First-principles data

GGA-PBEsol gives trigonal CSi<sub>5</sub> (P3m1) a min. optical phonon freq. at Γ (imag. as negative) of 95.74 cm-1, an average linear thermal expansion coefficient at room temperature of 2.925 ppm/°C, an overall Grueneisen parameter (T = 300 K) of 0.451, a heat capacity C<sub>p</sub> at room temperature of 114.90 J/(mol K) and an entropy at 298.15 K of 106.74 J/(mol K).
PET-OMAD-S (machine-learned potential) gives trigonal strontium gallium hydride (SrGa<sub>2</sub>H<sub>2</sub>) (P-3m1) a min. optical phonon freq. at Γ (imag. as negative) of 101.1 cm-1, an average linear thermal expansion coefficient at room temperature of 20.85 ppm/°C, an overall Grueneisen parameter (T = 300 K) of 1.403, a heat capacity C<sub>p</sub> at room temperature of 88.75 J/(mol K) and an entropy at 298.15 K of 124.50 J/(mol K).
PET-OMAD-S (machine-learned potential) gives orthorhombic VCu<sub>3</sub>S<sub>2</sub>Te<sub>2</sub> (Cmm2) a min. optical phonon freq. at Γ (imag. as negative) of 67.67 cm-1, an average linear thermal expansion coefficient at room temperature of 10.06 ppm/°C, an overall Grueneisen parameter (T = 300 K) of 0.683, a heat capacity C<sub>p</sub> at room temperature of 184.16 J/(mol K) and an entropy at 298.15 K of 262.72 J/(mol K).
GGA-PBEsol gives EuGe2-type calcium disilicide (CaSi2) (P-3m1) a min. optical phonon freq. at Γ (imag. as negative) of 186.2 cm-1, an average linear thermal expansion coefficient at room temperature of 11.80 ppm/°C, an overall Grueneisen parameter (T = 300 K) of 1.151, a heat capacity C<sub>p</sub> at room temperature of 67.56 J/(mol K) and an entropy at 298.15 K of 80.64 J/(mol K).
r2SCAN meta-GGA predicts that tetragonal B<sub>2</sub>PAs (I-42d) has a min. optical phonon freq. at Γ (imag. as negative) of 224.4 cm-1, an average linear thermal expansion coefficient at room temperature of 3.366 ppm/°C, a CTE perpendicular to c at room temperature of 3.396 ppm/°C, a linear thermal expansion coefficient parallel to the c axis at room temperature of 3.308 ppm/°C, an overall Grueneisen parameter (T = 300 K) of 0.762 and a heat capacity C<sub>p</sub> at room temperature of 63.16 J/(mol K).
PET-OMAD-S (machine-learned potential) gives tetragonal Ni-Au-Zn compound NiAu<sub>2</sub>Zn (P4/mmm) a min. optical phonon freq. at Γ (imag. as negative) of 76.46 cm-1, an average linear thermal expansion coefficient at room temperature of 13.49 ppm/°C, an overall Grueneisen parameter (T = 300 K) of 2.301, a heat capacity C<sub>p</sub> at room temperature of 99.20 J/(mol K) and an entropy at 298.15 K of 161.76 J/(mol K).
GGA-PBEsol gives Ba2ScSnO6 (Fm-3m) a min. optical phonon freq. at Γ (imag. as negative) of 83.19 cm-1, an average linear thermal expansion coefficient at room temperature of 9.069 ppm/°C, an overall Grueneisen parameter (T = 300 K) of 1.504, a heat capacity C<sub>p</sub> at room temperature of 218.0 J/(mol K) and an entropy at 298.15 K of 259.8 J/(mol K).
r2SCAN meta-GGA gives cubic vanadium tin nitride (V<sub>3</sub>SnN) (Pm-3m) a min. optical phonon freq. at Γ (imag. as negative) of 157.7 cm-1, an average linear thermal expansion coefficient at room temperature of 10.33 ppm/°C, an overall Grueneisen parameter (T = 300 K) of 2.278, a heat capacity C<sub>p</sub> at room temperature of 114.80 J/(mol K) and an entropy at 298.15 K of 143.90 J/(mol K).
PET-OMAD-S (machine-learned potential) gives orthorhombic zirconium titanium nitride (ZrTiN<sub>2</sub>) (Pmmn) a min. optical phonon freq. at Γ (imag. as negative) of 164.7 cm-1, an average linear thermal expansion coefficient at room temperature of 7.346 ppm/°C, an overall Grueneisen parameter (T = 300 K) of 1.806, a heat capacity C<sub>p</sub> at room temperature of 77.88 J/(mol K) and an entropy at 298.15 K of 71.76 J/(mol K).
GGA-PBEsol predicts that LuRhH6 (R-3m) has a min. optical phonon freq. at Γ (imag. as negative) of 61.80 cm-1, an average linear thermal expansion coefficient at room temperature of 15.44 ppm/°C, a CTE perpendicular to c at room temperature of 35.26 ppm/°C, a linear thermal expansion coefficient parallel to the c axis at room temperature of -24.19 ppm/°C, an overall Grueneisen parameter (T = 300 K) of 1.595 and a heat capacity C<sub>p</sub> at room temperature of 96.88 J/(mol K).
GGA-PBEsol predicts that ScGe2NbO6 (Amm2) has a min. optical phonon freq. at Γ (imag. as negative) of 88.51 cm-1, a mean high-frequency relative permittivity of 5.432, an average linear thermal expansion coefficient at room temperature of 3.531 ppm/°C, an overall Grueneisen parameter (T = 300 K) of 0.392, a heat capacity C<sub>p</sub> at room temperature of 198.6 J/(mol K) and an entropy at 298.15 K of 223.0 J/(mol K).
GGA-PBEsol gives MgIn2GeO6 (R-3) a min. optical phonon freq. at Γ (imag. as negative) of 107.3 cm-1, a mean high-frequency relative permittivity of 4.481, an average linear thermal expansion coefficient at room temperature of 3.204 ppm/°C, an overall Grueneisen parameter (T = 300 K) of 0.445, a heat capacity C<sub>p</sub> at room temperature of 191.6 J/(mol K) and an entropy at 298.15 K of 188.8 J/(mol K).
PET-OMAD-S (machine-learned potential) gives wurtzite-derived Mg<sub>2</sub>SbN<sub>3</sub> (Cmc2<sub>1</sub>) a min. optical phonon freq. at Γ (imag. as negative) of 130.8 cm-1, an average linear thermal expansion coefficient at room temperature of 4.933 ppm/°C, an overall Grueneisen parameter (T = 300 K) of 0.785, a heat capacity C<sub>p</sub> at room temperature of 109.92 J/(mol K) and an entropy at 298.15 K of 98.82 J/(mol K).
GGA-PBEsol predicts that SiSn (Pmma) has a min. optical phonon freq. at Γ (imag. as negative) of 50.50 cm-1, an average linear thermal expansion coefficient at room temperature of 4.019 ppm/°C, an overall Grueneisen parameter (T = 300 K) of 0.526, a heat capacity C<sub>p</sub> at room temperature of 45.04 J/(mol K) and an entropy at 298.15 K of 63.68 J/(mol K).
DFT-LDA predicts that cubic tungsten manganese silicide (WMn<sub>2</sub>Si) (Fm-3m) has a min. optical phonon freq. at Γ (imag. as negative) of 186.7 cm-1, an average linear thermal expansion coefficient at room temperature of 6.341 ppm/°C, an overall Grueneisen parameter (T = 300 K) of 1.890, a heat capacity C<sub>p</sub> at room temperature of 89.16 J/(mol K) and an entropy at 298.15 K of 93.88 J/(mol K).
PET-OMAD-S (machine-learned potential) gives rhombohedral calcium indium phosphide (CaIn<sub>2</sub>P<sub>2</sub>) (R-3m) a min. optical phonon freq. at Γ (imag. as negative) of 62.37 cm-1, an average linear thermal expansion coefficient at room temperature of 11.03 ppm/°C, a CTE perpendicular to c at room temperature of 12.68 ppm/°C, a linear thermal expansion coefficient parallel to the c axis at room temperature of 7.720 ppm/°C, an overall Grueneisen parameter (T = 300 K) of 1.167 and a heat capacity C<sub>p</sub> at room temperature of 117.40 J/(mol K).
PET-OMAD-S (machine-learned potential) predicts that tetragonal Ta-Pt compound TaPt (P4/mmm) has a min. optical phonon freq. at Γ (imag. as negative) of 112.6 cm-1, an average linear thermal expansion coefficient at room temperature of 7.694 ppm/°C, a CTE perpendicular to c at room temperature of 13.06 ppm/°C, a linear thermal expansion coefficient parallel to the c axis at room temperature of -3.032 ppm/°C, an overall Grueneisen parameter (T = 300 K) of 2.153 and a heat capacity C<sub>p</sub> at room temperature of 48.96 J/(mol K).
Experimentally, Au0.5Ag0.5 (alloy, Fm-3m) has a linear thermal expansion coefficient of 16.4 10⁻⁶/K (273 to 373 K, weighing in water at several temperatures). PET-OMAD-S (machine-learned potential) predicts that orthorhombic Au-Ag compound AuAg (Pmmn) has a min. optical phonon freq. at Γ (imag. as negative) of 57.97 cm-1, an average linear thermal expansion coefficient at room temperature of 14.20 ppm/°C, an overall Grueneisen parameter (T = 300 K) of 2.450, a heat capacity C<sub>p</sub> at room temperature of 50.30 J/(mol K) and an entropy at 298.15 K of 88.70 J/(mol K).
GGA-PBEsol gives TaIrCuAl (F-43m) a min. optical phonon freq. at Γ (imag. as negative) of 101.4 cm-1, an average linear thermal expansion coefficient at room temperature of 10.42 ppm/°C, an overall Grueneisen parameter (T = 300 K) of 2.616, a heat capacity C<sub>p</sub> at room temperature of 96.00 J/(mol K) and an entropy at 298.15 K of 146.88 J/(mol K).
Measurements on SrO (Fm-3m) find a heat capacity of 45 J/(mol K) (298 K). Measurements on SrO (NaCl type, Fm-3m) find a linear thermal expansion coefficient of 13.7 10⁻⁶/K (273 to 573 K). Measurements on SrO (cubic, Fm-3m) find a linear thermal expansion coefficient of 13.53 10⁻⁶/K (298 to 1273 K) and a linear thermal expansion coefficient of 13.95 10⁻⁶/K (298 to 1473 K). Measurements on SrO (rock salt, Fm-3m) find a Grüneisen parameter of 1.733 (296 K, thermodynamic, from expansion, bulk modulus and heat capacity). r2SCAN meta-GGA predicts that hexagonal SrO (strontia) (P6<sub>3</sub>/mmc) (started as wurtzite) has a min. optical phonon freq. at Γ (imag. as negative) of 123.0 cm-1, an average linear thermal expansion coefficient at room temperature of 9.411 ppm/°C, a CTE perpendicular to c at room temperature of 7.683 ppm/°C, a linear thermal expansion coefficient parallel to the c axis at room temperature of 12.87 ppm/°C, an overall Grueneisen parameter (T = 300 K) of 1.184 and a heat capacity C<sub>p</sub> at room temperature of 44.62 J/(mol K).
PET-OMAD-S (machine-learned potential) gives tetragonal Ta-Ru compound Ta<sub>3</sub>Ru (P4/mmm) a min. optical phonon freq. at Γ (imag. as negative) of 105.9 cm-1, an average linear thermal expansion coefficient at room temperature of 6.526 ppm/°C, an overall Grueneisen parameter (T = 300 K) of 1.753, a heat capacity C<sub>p</sub> at room temperature of 96.80 J/(mol K) and an entropy at 298.15 K of 144.16 J/(mol K).
r2SCAN meta-GGA gives monoclinic cadmium silver indium sulfide (Cd<sub>2</sub>AgInS<sub>4</sub>) (Cm) a min. optical phonon freq. at Γ (imag. as negative) of 27.32 cm-1, an average linear thermal expansion coefficient at room temperature of 3.142 ppm/°C, an overall Grueneisen parameter (T = 300 K) of 0.354, a heat capacity C<sub>p</sub> at room temperature of 185.60 J/(mol K) and an entropy at 298.15 K of 301.92 J/(mol K).
PET-OMAD-S (machine-learned potential) gives trigonal Ba<sub>3</sub>Se<sub>2</sub>Te (P-3m1) a min. optical phonon freq. at Γ (imag. as negative) of 57.09 cm-1, an average linear thermal expansion coefficient at room temperature of 18.05 ppm/°C, a CTE perpendicular to c at room temperature of 9.263 ppm/°C, a linear thermal expansion coefficient parallel to the c axis at room temperature of 35.63 ppm/°C, an overall Grueneisen parameter (T = 300 K) of 1.747 and a heat capacity C<sub>p</sub> at room temperature of 151.44 J/(mol K).
r2SCAN meta-GGA gives CaBeSe2 (Cm) a min. optical phonon freq. at Γ (imag. as negative) of 57.93 cm-1, an average linear thermal expansion coefficient at room temperature of 12.59 ppm/°C, an overall Grueneisen parameter (T = 300 K) of 1.129, a heat capacity C<sub>p</sub> at room temperature of 90.36 J/(mol K) and an entropy at 298.15 K of 126.08 J/(mol K).